La2CuPtO6 in P2_1/c | hybrid DFT (HSE06) | sizes of the largest moments within atomic spheres (Cu) 0.75 μB
Ra2MnZrO6 in Fm-3m | hybrid DFT (HSE06) | sizes of the largest moments within atomic spheres (Mn) 2.72 μB
TlU(PO4)2 in P-3m1 | hybrid DFT (HSE06) | sizes of the largest moments within atomic spheres (U) 0.88 μB
Li2CoCl4 in P2/m | hybrid DFT (HSE06) | sizes of the largest moments within atomic spheres (Co) 2.69 μB [observed: Li2CoCl4 (Cmmm): ordered moment 2.19 μB (for Co, in a crystal that orders only below 7 K, at 3.5 K, by neutron diffraction, on a powder)]
NaTl3Mn2Br9 in P-3m1 | hybrid DFT (HSE06) | sizes of the largest moments within atomic spheres (Mn) 4.29 μB
Li2MgRhO4 in P2/m | hybrid DFT (HSE06) | sizes of the largest moments within atomic spheres (Rh) 0.57 μB | sizes of the largest moments within atomic spheres (O) 0.12 μB
MnCr2NbO8 in Cmmm | hybrid DFT (HSE06) | sizes of the largest moments within atomic spheres (Mn) 2.57 μB | sizes of the largest moments within atomic spheres (Cr) 2.15 μB | sizes of the largest moments within atomic spheres (O) 0.37 μB
sanguite (KCuCl3) | hybrid DFT (HSE06) | sizes of the largest moments within atomic spheres (Cu) 0.66 μB
CsMg4Mn6O15 in Im-3m | hybrid DFT (HSE06) | sizes of the largest moments within atomic spheres (Mn) 3.09 μB
Y5NiSe4 in I4/m | hybrid DFT (HSE06) | sizes of the largest moments within atomic spheres (Ni) 0.27 μB
HgVSbI6 in P312 | hybrid DFT (HSE06) | sizes of the largest moments within atomic spheres (V) 2.63 μB | sizes of the largest moments within atomic spheres (Hg) 0.35 μB
KMn(SO4)2 in C2/m | hybrid DFT (HSE06) | sizes of the largest moments within atomic spheres (Mn) 3.42 μB
LaCoF7 in P2_1/c | hybrid DFT (HSE06) | sizes of the largest moments within atomic spheres (Co) 0.91 μB
Ba2Mn(BO3)2 in R-3m | hybrid DFT (HSE06) | sizes of the largest moments within atomic spheres (Mn) 4.30 μB
ordered Cs0.5Rb0.5O2 in C2/m | hybrid DFT (HSE06) | sizes of the largest moments within atomic spheres (O) 0.32 μB
MnTiTeO6 in P-31c | hybrid DFT (HSE06) | sizes of the largest moments within atomic spheres (Mn) 4.36 μB